At the vdW-DF-cx level, AgBiCl6Cs2 double perovskite shows an isotropic shear modulus of 10.7 GPa, an isotropic Young's modulus of 28.6 GPa, an isotropic Poisson's ratio of 0.335, an elastic constant C11 of 48.7 GPa, an elastic constant C12 of 18.9 GPa and an elastic constant C13 of 18.9 GPa. Experiment gives AgBiCl6Cs2 (Fm-3m) a C11 of 42.8 GPa (single crystal, 293 K, Brillouin light scattering) and a C12 of 21.2 GPa (single crystal, 293 K, Brillouin light scattering).
At the r2SCAN+D4 level, rock salt CTa in Fm-3m, #225 shows an isotropic shear modulus of 235 GPa, an isotropic Young's modulus of 574 GPa, an isotropic Poisson's ratio of 0.222, an elastic constant C11 of 764 GPa, an elastic constant C12 of 134 GPa and an elastic constant C13 of 134 GPa. Experiment gives it a shear modulus of 220 GPa (B1, 300 K), a Young's modulus of 560 GPa, a Poisson's ratio of 0.24 (face centered cubic), a C11 of 550 GPa (B1, single crystal, neutron data) and a C12 of 150 GPa (B1, single crystal, neutron data).
According to DFT (r2SCAN), ScF3 in Pm-3m has an isotropic shear modulus of 46.1 GPa, an isotropic Young's modulus of 120 GPa, an isotropic Poisson's ratio of 0.302 and an elastic constant C11 of 272 GPa.
At the DFT (r2SCAN) level, corundum-type O3Ti2 shows an isotropic shear modulus of 96.7 GPa, an isotropic Young's modulus of 255 GPa, an isotropic Poisson's ratio of 0.316, an elastic constant C11 of 357 GPa, an elastic constant C12 of 159 GPa and an elastic constant C13 of 183 GPa. Measurements on it find a shear modulus of 94.5 GPa and a Poisson's ratio of 0.302 (α-Al2O3 type, 296 K, Hill average of single-crystal constants, ultrasonic pulse).
At the hybrid DFT (HSE06) level, CaGeO3 perovskite in Pnma, #62 shows an isotropic shear modulus of 117 GPa, an isotropic Young's modulus of 294 GPa, an isotropic Poisson's ratio of 0.256, an elastic constant C11 of 344 GPa, an elastic constant C12 of 130 GPa and an elastic constant C13 of 113 GPa. Measurements on CaGeO3 (Pnma) find a shear modulus of 109 GPa (perovskite, isotropic aggregate).
According to HSEsol, YBCO (Ba2YCu3O7) has an isotropic shear modulus of 69.7 GPa, an isotropic Young's modulus of 178 GPa, an isotropic Poisson's ratio of 0.276, an elastic constant C11 of 262 GPa, an elastic constant C12 of 131 GPa and an elastic constant C13 of 67.1 GPa. Experimentally, Ba2YCu3O7 (Pmmm) has a shear modulus of 63.1 GPa (corrected for porosity, extrapolated to 0 K, by ultrasonic pulse-echo measurement, on a polycrystal), a Young's modulus of 157.9 GPa (powder, 0 K, ultrasonic pulse-echo) and a Poisson's ratio of 0.26 (nominal oxygen content).
According to r2SCAN0, magnesite (MgCO3) in R-3c has an isotropic shear modulus of 75.6 GPa, an isotropic Young's modulus of 188 GPa, an isotropic Poisson's ratio of 0.245, an elastic constant C11 of 282 GPa, an elastic constant C12 of 80.4 GPa and an elastic constant C13 of 63.3 GPa. In experiments on it, the shear modulus is 67.93 GPa (calcite type, 298 K, Hill average of single-crystal stiffnesses, ultrasonic pulse), the Young's modulus is 169.7 GPa (magnesite), the Poisson's ratio is 0.251 (calcite type, 298 K, Hill average from measured single-crystal stiffnesses, ultrasonic pulse), the C11 is 260.3 GPa (Brillouin spectroscopy), the C12 is 75.6 GPa (magnesite, 298 K) and the C13 is 59.6 GPa (Brillouin spectroscopy).
According to r2SCANh, monoclinic B3HLiNaO8Si in P21/c, #14 has an isotropic shear modulus of 38.3 GPa, an isotropic Young's modulus of 94.4 GPa, an isotropic Poisson's ratio of 0.231, an elastic constant C11 of 127 GPa, an elastic constant C12 of 28.0 GPa and an elastic constant C13 of 10.9 GPa.
According to revPBE+D3, hexagonal BaO11V6 in P63/mmc, #194 has an isotropic shear modulus of 93.4 GPa, an isotropic Young's modulus of 242 GPa, an isotropic Poisson's ratio of 0.294, an elastic constant C11 of 344 GPa, an elastic constant C12 of 155 GPa and an elastic constant C13 of 123 GPa.
At the DFT (PBEsol) level, B2 AlNi in Pm-3m, #221 shows an isotropic shear modulus of 79.6 GPa, an isotropic Young's modulus of 207 GPa, an isotropic Poisson's ratio of 0.302, an elastic constant C11 of 227 GPa, an elastic constant C12 of 148 GPa and an elastic constant C13 of 148 GPa. As measured, it has a shear modulus of 71.5 GPa (polycrystal, 295 K), a Young's modulus of 188 GPa (B2, polycrystal, 298 K, stoichiometric), a Poisson's ratio of 0.313 (298 K), a C11 of 212 GPa (B2, single crystal, 298 K) and a C12 of 143 GPa (B2, single crystal, 298 K).
At the RPBE level, rock salt CsH in Fm-3m, #225 shows an isotropic shear modulus of 5.78 GPa, an isotropic Young's modulus of 13.8 GPa, an isotropic Poisson's ratio of 0.190, an elastic constant C11 of 14.9 GPa, an elastic constant C12 of 3.6 GPa and an elastic constant C13 of 3.6 GPa.
According to r2SCAN+rVV10, pyrochlore O7Ti2Yb2 has an isotropic shear modulus of 113 GPa, an isotropic Young's modulus of 286 GPa, an isotropic Poisson's ratio of 0.271, an elastic constant C11 of 372 GPa, an elastic constant C12 of 126 GPa and an elastic constant C13 of 126 GPa.
According to DFT (r2SCAN), Ni in Fm-3m has an isotropic shear modulus of 108 GPa, an isotropic Young's modulus of 279 GPa, an isotropic Poisson's ratio of 0.288, an elastic constant C11 of 311 GPa, an elastic constant C12 of 174 GPa and an elastic constant C13 of 174 GPa. When Ni (Fm-3m) is measured, the shear modulus is 78 GPa (approximate), the Young's modulus is 210 GPa (approximate), the Poisson's ratio is 0.31 (fcc, 298 K), the C11 is 247 GPa (fcc) and the C12 is 147.3 GPa (fcc).
According to PBE+U, spinel Cr2FeO4 has an isotropic shear modulus of 68.1 GPa, an isotropic Young's modulus of 180 GPa and an isotropic Poisson's ratio of 0.324. When it is measured, the shear modulus is 104.9 GPa (chromite, spinel, single crystal, 298 K).
At the PBE+U level, orthorhombic BFeO4Pb in Pnma, #62 shows an isotropic shear modulus of 28.7 GPa, an isotropic Young's modulus of 73.0 GPa, an isotropic Poisson's ratio of 0.272, an elastic constant C11 of 43.8 GPa, an elastic constant C12 of 33.3 GPa and an elastic constant C13 of 52.4 GPa.
At the HSE06+D3 level, chalcopyrite As2CdGe shows an isotropic shear modulus of 33.1 GPa, an isotropic Young's modulus of 85.7 GPa, an isotropic Poisson's ratio of 0.295, an elastic constant C11 of 102 GPa, an elastic constant C12 of 54.0 GPa and an elastic constant C13 of 56.1 GPa. In the lab, it shows a shear modulus of 29.5 GPa, a Young's modulus of 74 GPa, a Poisson's ratio of 0.315, a C11 of 94.5 GPa (chalcopyrite, single crystal, 290 K, ultrasonic wave velocity), a C12 of 59.6 GPa (tetragonal, single crystal, 298 K) and a C13 of 59.6 GPa (single crystal).